r²SCAN predicts that the Mössbauer signal from 189Os nuclei in Li4ScOsO6 (C2, No. 5) has an Os Mössbauer isomer shift with respect to the ¹⁸⁹Ir source of -0.09 mm/s.
r²SCAN gives Ag2MgSiS4 (I-42m, No. 121) (remark: signs depend on the cell's orientation) an EO coefficient r41 of 1.59 pm/V and an EO coefficient r63 of 0.76 pm/V.
r2SCAN+U predicts that BaDyFe4O7 (P1, No. 1) (at 300 kelvin) has a frequency at 50% cumulative lattice thermal conductivity of 44 cm^-1 and a frequency at 90% cumulative lattice thermal conductivity of 195 cm^-1.
DD-r2SCANH gives YTaN2O (P3221, No. 154) a calculated minimum vertical band gap of 2.949 eV. In experiments on YTaN2O (alloy, Pnma), the band gap is 2.1 eV (diffuse reflectance).
r²SCAN predicts that TaCrB (Pnma, No. 62) has a plasma frequency ωp of 3.32 eV, a r.m.s. Fermi speed of 3.62 ×10⁵ m/s, a figure of merit ρ0λ of 17.2 ×10⁻¹⁶ Ω m², a minimum plasma frequency of 2.85 eV, a plasma frequency along the direction where it is highest of 3.58 eV and an electrical resistivity times electron mean free path (ρ·λ) for transport along the best axis of 14.8 ×10⁻¹⁶ Ω m².
r²SCAN gives the Mössbauer signal from 189Os nuclei in BaMg2OsH8 (P42/mmc, No. 131) an Os Mössbauer isomer shift with respect to the ¹⁸⁹Ir source of 0.27 mm/s.
r²SCAN predicts that delafossite ScCuO2 (R-3m) (+3% biaxial strain in the (11-20) plane) (remark: doubtful) has a directionally averaged hole effective mass (harmonic mean) of 1.058 m₀.
HISS gives Ga3Al2AsSb4 (R3m) (remark: doubtful) a calculated bandgap of 0.47 eV.
r2SCAN+rVV10 gives TiV3NiZn (I4/mmm, No. 139) a density of states within about 0.4 eV of the Fermi energy of 0.975 states/eV per atom.
r2SCAN + spin-orbit coupling predicts that perovskite sodium trifluoromanganate has a magnetocrystalline anisotropy K of 0.011 MJ/m³ and a magnetocrystalline anisotropy energy of 0.0041 meV per magnetic atom.
r²SCAN gives Ag5In6 (C2/m, No. 12) an intensity reflection coefficient at 450 nm of 81 %, an intensity reflection coefficient at 550 nm of 81 %, an intensity reflection coefficient at 633 nm of 85 % and an intensity reflection coefficient at 650 nm of 85 %.
HSE predicts that YAgMo2O8 (P-3m1) has a formation enthalpy of -2.15 eV per atom.
r²SCAN predicts that NbTe3 (Cmcm, No. 63) has a superconducting gap Δ of 0.12 meV, a λL of 79 nm, a SC coherence length (ξ) of 580 nm, a phonon-enhanced Sommerfeld coefficient of 6.0 mJ/(K² mol of formula units), a N_↑(EF) + N_↓(EF) of 0.43 per eV per atom and a Drude plasma frequency of 3.1 eV.
r²SCAN predicts that Mn2ZnN (Cmcm) has a relative change in magnetic moment per unit volumetric strain, (dM/M)/(dV/V) of 0.88 and a bulk modulus B of 101 GPa.
r²SCAN gives NdRuSi3 (I4mm) a NN Ru–Si separation of 2.34 Å and a NN Nd–Si separation of 3.08 Å.
r²SCAN gives BaB5O7F3 (Cmc21, No. 36) (at 300 kelvin) a third-order force as a percentage of the second-order force for classical thermal displacements of 11, a percentage contribution of four-phonon processes to the scattering of heat-carrying phonons of 30 and a coherence contribution to lattice thermal conductivity in percent of 35.